Simulation summary

## Fe3O2F5 in P21/c, transition: Néel
HSE06 fit to orders, Monte Carlo results
Néel temperature by the fit to orders in HSE06: 302 K

## monoclinic BiSb2Te3Y6 in C2/m, #12
r2SCAN+rVV10 results
plasma frequency: 4.01 eV
rms Fermi velocity: 6.85 ×10⁵ m/s
resistivity times mean free path: 21.8 ×10⁻¹⁶ Ω m²
lowest plasma frequency: 3.70 eV
highest plasma frequency: 4.33 eV
resistivity times mean free path along best axis: 19.1 ×10⁻¹⁶ Ω m²

## cubic ordered In0.25Al0.75Sb in P-43m, #215, Sb-on-In antisite (Sb_In), in the growth that favours it most
r2SCAN+rVV10 with HSE06 band edges results
remark: further charges may be stable
formation energy with Fermi level at valence band top (charge +2): 0.25 eV
formation energy with Fermi level at valence band top (charge +1): 0.72 eV
formation energy with Fermi level at valence band top (charge 0): 1.58 eV

## nine-layer rhombohedral BaO3Ru, -2.4% uniaxial strain along [11-20]
PET-OMat-S (machine-learned potential) results
volume: 14.1 Å³ per atom
expt.: unstrained BaO3Ru (R-3m): volume = 13.78 Å³/atom (diffraction)